- PdAs2 [C2/c]: DFT-r2SCAN maximum phonon frequency 283 cm-1, average phonon frequency ⟨ω⟩ 179 cm-1, θ_D (from mean phonon frequency) 344 K, largest phonon band gap 0 cm-1, zero-point vibrational energy 33.4 meV/atom, mass-specific isochoric heat capacity at 298 K 0.272 J g⁻¹ K⁻¹
- Ti5ZnSi2 [I4/mmm]: DFT-PBEsol calculated E_g 0.00 eV
- ScGeSe [P4/nmm], yttrium incorporated on the scandium sublattice, 12.5% Y substitution: v2-sregTM (remark: doubtful) DOS within ~0.4 eV of E_F 0.359 states/eV per atom
- Im-3m Mo(110) on P2/c ScTaO4(110), fit 3: r²SCAN+rVV10 shortest interatomic distance across the interface 2.13 angstrom, interface dipole potential 0.825 eV
- quadruple perovskite Fe4Cu3CdO12, neutral missing iron atom, 40-atom cell, μ_i = μ_i(pure element): GAM (remark: doubtful: it includes the strain energy of another functional's geometry) defect formation enthalpy ΔH_f 4.76 eV
- LiNdP4N8 [Pnma]: r²SCAN shifted to the HSE06 gap (remark: 4f levels left out) photon energy at which the direct absorption coefficient reaches 1 μm⁻¹ 5.11 eV, calculated absorption threshold measured from the band-gap energy 0.30 eV, photon energy at which the direct absorption coefficient reaches 10 μm⁻¹ 5.70 eV, direct-transition absorption coefficient α(589 nm) 0.00 per μm, ideal solar conversion efficiency of a 0.5 micron thick PV cell without phonon-assisted absorption 0.0 %
- ordered In0.5Al0.5F3 [C2/m]: r²SCAN+rVV10 shortest Al–F distance 1.79 angstrom, shortest In–F distance 2.06 angstrom
- orthorhombic GeS, germanium on the sulfur site: DFT-HSE06 (remark: further charges may be stable) (2+/0) charge transition level above the VBM 0.37 eV, (2+/0) charge transition level below the CBM 1.32 eV, (0/2-) charge transition level above the VBM 0.77 eV, (0/2-) charge transition level below the CBM 0.92 eV
- La6Pd2O [P21/c]: DFT-r2SCAN ΔE_hull 35 meV/atom, cohesion energy 4.89 eV/atom, density ρ 6.83 g/cm³
- Ag3Bi [P63/mmc]: DFT-r2SCAN EFG V_zz (Ag) -1.28 ×10²¹ V/m², Ag quadrupolar asymmetry parameter η_Q 0.03, EFG V_zz (Bi) -10.2 ×10²¹ V/m², Bi quadrupolar asymmetry parameter η_Q 0.00, absolute value of the nuclear quadrupole coupling constant of bismuth 104 MHz, highest pure quadrupole resonance frequency of bismuth 17.3 MHz
- Cs2AgZn2 [R-3m]: r²SCAN+rVV10 cell volume per atom 40.4 Å³/atom
- TaVSe4 [C2/m]: r²SCAN+rVV10 (remark: metallic, and in good metals electrons carry most of the heat) Pugh's ratio B/G 1.42, P-wave velocity V_P 3.22 km/s, sound velocity v_T (shear mode) 1.94 km/s, average sound velocity 2.15 km/s, Debye temperature T_D 229 K, κ_L,min 0.51 W/(m K)
- Mg4IrSn [P-1]: DFT-r2SCAN shear modulus of elasticity 14.8 GPa, Young's modulus (Y) 39.6 GPa, transverse contraction ratio 0.34, density ρ 5.14 g/cm³, incompressibility K 37.7 GPa, A_U 4.6
- Ba2InTaS6 [P21/c]: r²SCAN+rVV10 ΔE_hull 69 meV/atom, cohesion energy 4.98 eV/atom, density ρ 5.24 g/cm³, ΔE_f with SOC -1.588 eV/atom
- NbIrSi [F-43m]: DFT-HSE06 cell volume per atom 17.1 Å³/atom; vs measured: NbIrSi (Pnma): volume 14.76 Å³/atom (diffraction)
- SrSi(PO4)2 [C2/m]: DFT-r2SCAN Pugh's ratio B/G 1.38, P-wave velocity V_P 7.19 km/s, sound velocity v_T (shear mode) 4.36 km/s, average sound velocity 4.82 km/s, Debye temperature T_D 633 K, κ_L,min 1.7 W/(m K)
- C7H6BrCl [Pna21]: DFT-r2SCAN non-SOC r2SCAN band gap 3.76 eV
- KNaPrTaO5 [P4/nmm]: DFT-r2SCAN shortest Ta–O distance 1.84 angstrom, shortest Na–O distance 2.26 angstrom, shortest Pr–O distance 2.50 angstrom, shortest K–O distance 2.90 angstrom
- K2InBiCl6 [R3], barium incorporated on the potassium sublattice (site 2 of 2), on 1 of 8 sublattice sites: DFT-PBEsol (remark: doubtful) substitution energy -0.52 eV
- CoPd4Zn3 [I4/mmm], double counting: fixed, bands: r2scan, kelvin: 600: r²SCAN+DMFT at 600 K with a fixed double counting smaller of the magnetic-ion shares of the valence and conduction band edge states in DMFT, taken as 0 when no gap exists or a wide band sets it 0.00 %
- Pd3Au3In [R-3m]: DFT-r2SCAN L* (CIELAB colour) 81, redness (a*) 1, CIELAB b* (+ yellow, − blue) 9, CIELAB chroma C* 9
- YSc [Cm]: DFT-r2SCAN product of resistivity and electron mean free path along the least favourable axis 80.0 ×10⁻¹⁶ Ω m²
- RbAg3Ca4F12 [Im-3]: r²SCAN+SOC electronic band gap at the r2SCAN+SOC level 2.83 eV
- CoNi4 [C2/m], (100) surface, 3.5 Å film: DFT-PBEsol magnetization M 0.91 μB per atom